Laboratory data

compound, source, unit cell volume [Å³]
"LaCrO3 (orthorhombic perovskite, Pnma, 20 atoms per cell, 300 K, Pbnm setting)", experimental, 234.2
"As (R-3m, hexagonal axes, 6 atoms per cell, 78 K, diffraction)", experimental, 128
"Sr3B6Rh8 (Fmmm, Z = 4, diffraction)", experimental, 946.3
"MoCo3 (D0_19, P63/mmc, Z = 2)", experimental, 93.31
"Np2C3 (Pu2C3 type, I-43d, Z = 8)", experimental, 531.9
"Nd4Se3N2 (C2/c, Z = 4, diffraction)", experimental, 844.9
"ThMo2O8 (Pbca, 88 atoms per cell, diffraction)", experimental, 1454
"BaHfSi3O9 (P-6c2, 28 atoms per cell, diffraction)", experimental, 397.5
"YMn2Ge2 (I4/mmm, Z = 2, polycrystal, 300 K, powder X-ray diffraction)", experimental, 173.4
"KEuO2 (α-NaFeO2 type, R-3m, hexagonal axes, Z = 3, X-ray powder diffraction)", experimental, 200.5
"Ba2ZrO4 (I4/mmm, Z = 2, diffraction)", experimental, 240.2
"LiNbZnO4 (P4322, 28 atoms per cell, diffraction)", experimental, 310.5